First-principles data

Al2SbAs (space group I-42d) | HSE06 with spin-orbit coupling | calculated band gap 1.7 eV
Na3SrNp2S6 (space group C2/m) | HSE06 | calculated band gap 0.1 eV
BaSr2NiO4 (space group C2/c), at 7.5 GPa | revM11 | calculated band gap 8.9 eV
Ba1 P1 Te3 (space group No. 14) | HSE06 | calculated band gap 1.8 eV
Pd1 Pr1 Sb1 (space group No. 194) | r²SCAN (remark: 4f levels left out) | calculated band gap 0.0 eV
Br5 Cs2 I1 Sn1 (space group No. 107) | r²SCAN+rVV10 | calculated band gap 1.2 eV [expt.: Br5 Cs2 I1 Sn1 (alloy, Fm-3m): band gap 2.36 eV (film, optical absorption edge)]
Br6 Na1 Rb2 Tl3 (space group No. 12) | HSE06 | calculated band gap 4.0 eV
B2 ScZn (space group Pm-3m), (110) surface, 14.0 Å film | r²SCAN+rVV10 | calculated band gap 0.0 eV